| Crystal | Symmetry | System | Functional | Computed bandgap energy [eV] | experiment |
|---|---|---|---|---|---|
| CePuVN4 | P-1 | - | DFT-HSE06 | 0.00 | - |
| Pb2 Se1 Te1 | Pmn2_1 | with the lattice vectors of Sn2SeTe | DFT-HSE06 | 0.38 | unstrained PbSe0.5Te0.5 (alloy, Fm-3m): band gap = 0.3 eV (300 K, optical gap) |
| Ba3Pt7In2 intermetallic | R-3m | - | DFT-r2SCAN | 0.00 | - |
| Cu1 Ge1 Li1 S4 Zn1 | I-4 | - | DFT-HSE06 | 2.92 | - |
| KLaZr2O6 | C2/m | - | DFT-HSE06 | 5.27 | - |
| MgHgO2 | R-3m | - | DFT-HSE06 | 1.10 | - |
| α-B | - | - | PBE0 | 2.73 | B (phase not stated): band gap = 1.5 eV (300 K) |
| BaSr2CaSe4 (barium strontium calcium selenide) | P2/m | -3% strain applied along the [100] axis | DFT-PBEsol | 1.78 | - |
| C41 Si39 | C2 | - | DFT-r2SCAN | 1.59 | - |
| Fe3Co intermetallic | Immm | +1.5% isotropic strain within the (010) plane | PBEsol+DMFT | 0.00 | - |
| SrMgInZn intermetallic | R3m | with the lattice vectors of SrMgAgZn | WC | 0.00 | - |
| Tl3Pb2NbS6 | C2/m | - | DFT-HSE06 | 1.16 | - |
| Ti2CdAu intermetallic | P4mm | (1+1) SL | DFT-PBEsol | 0.00 | - |
| N | Immm | at a pressure of 3 GPa | LAK | 7.19 | N2 (Pa-3): optical gap = 8.5 eV (film, 6 K, VUV absorption) |
| 211 MAX phase Nb2AlC | - | [1-100]–[11-20] shear strain: +2.4% | optPBE-vdW | 0.00 | unstrained Nb2AlC (MAX phase, P63/mmc): band gap = 0 eV (a metal, no gap) |
| Sr4PbO6 (strontium lead oxide) | R-3c | - | DFT-r2SCAN | 2.60 | - |
| Br1 Cl1 I1 K3 | P2_1/m | - | DFT-HSE06 | 5.14 | - |
| Cr1 Fe3 O24 P6 V2 | P1 | - | r2SCAN+U | 1.49 | - |
| Pb4 S3 Se1 | C2/m | - | HLE17 | 1.17 | - |
| VAsTe4 | C2/m | - | DFT-HSE06 | 0.00 | - |
| SrAuScSe3 | Cmcm | - | DFT-HSE06 | 1.72 | - |
| NbMo7 | P4/mmm | at 10 GPa | DFT-r2SCAN | 0.00 | - |
| Ac1 O4 P1 | P2_1/c | - | DFT-r2SCAN | 6.45 | - |
| N1 O1 Pa1 | Pnma | - | DFT-HSE06 | 3.18 | - |
| Al1 As1 P1 Tl1 | Cm | with the lattice vectors of InAlPAs | DFT-HSE06 | 1.09 | - |
| Mg2Al7O (magnesium aluminum oxide) | R-3m | - | DFT-r2SCAN | 0.00 | - |
| Ac2FeCrO6 (actinium iron chromium oxide) | P4/mmm | - | DFT-HSE06 | 3.36 | - |
| MgHfZrIn intermetallic | Pmma | (1+1) SL | BLYP | 0.00 | - |
| Al2Ti2O7 (aluminum titanium oxide) | C2/c | at a pressure of 6 GPa | DFT-HSE06 | 5.11 | - |
| TlYTe4 (thallium yttrium telluride) | P4/nbm | - | DFT-HSE06 | 0.52 | - |
| Ca2Ge3O8 | C2/m | - | r2SCAN+rVV10 | 3.89 | - |
| WMo2Cl12 (tungsten molybdenum chloride) | P-31m | - | r2SCAN+U+rVV10 | 1.65 | - |